DFT results

| Compound | Symmetry | System | Functional | Result | experimental value |
|---|---|---|---|---|---|
| CrVO4-type InPO4 | - | - | r²SCAN | pressure dependence ∂νi/∂P of the highest-frequency vibration 4.8 cm-1/GPa; γi of the highest-frequency mode 0.39; γ_min for phonon modes with ω ≥ 50 cm-1 -2.1; K 94 GPa | bulk modulus = 97 GPa (powder, synchrotron XRD in a diamond anvil cell) |
| ZnRu2W | P4/mmm, No. 123 | - | WC | Debye temperature derived from elastic moduli 366.5 K | - |
| C4H14F5N2Sc | Ibam, No. 72 | mobile electrons | r2SCAN with spin–orbit coupling | thermopower S with 1e+18 carriers/cm³ at 600 K -818 uV/K; thermopower S with 1e+19 carriers/cm³ at 600 K -620 uV/K; thermopower S with 1e+20 carriers/cm³ at 600 K -421 uV/K; thermopower S with 1e+21 carriers/cm³ at 600 K -219 uV/K | - |
| Sn3InAu3 | R-3, No. 148 | - | r²SCAN | color coordinate L* 90; a* -1; color parameter b* 2; C*ab 2 | - |
| KMo3O14P2 | P21/m, No. 11 | - | r2SCAN+U | DOS effective mass md* of the conduction band 9.3 m0; effective density of states in the conduction band at 300 K 7.1e+20 cm⁻³; gap to the next-higher conduction band in the same spin channel 0.00 eV; energy distance to the bottom of the conduction band of opposite spin 0.08 eV; hole eff. mass 5.8 m0; hole DOS mass mdh 7.7 m0 | - |
| In2CaBaCl6 | R3, No. 146 | - | r2SCAN+rVV10 | principal EFG component Vzz at the Ba site 9.99 ×10²¹ V/m²; Ba-site field-gradient asymmetry parameter 0.00; magnitude of CQ(Ba) 57.0 MHz; frequency of the uppermost Ba NQR line 28.5 MHz; principal EFG component Vzz at the Ca site 0.93 ×10²¹ V/m²; Ca-site field-gradient asymmetry parameter 0.00 | - |
| Sm4Na5Si4O16F | I-4, No. 82 | - | r²SCAN | Fröhlich polaron constant α of conduction electrons 2.96; polaron binding energy E_pol (electron) 167 meV; electron-polaron mass m_pol 0.96 m0; Fröhlich α (holes) 12.0; mean energy of the longitudinal polar phonons 54 meV | - |
| Ag6ThBr12 | R-3 | - | r2SCAN+rVV10 | mean atoms-in-molecules (AIM) basin volume for Ag 20.6 Å3; mean atoms-in-molecules (AIM) basin volume for Th 21.2 Å3; mean atoms-in-molecules (AIM) basin volume for Br 33.5 Å3 | - |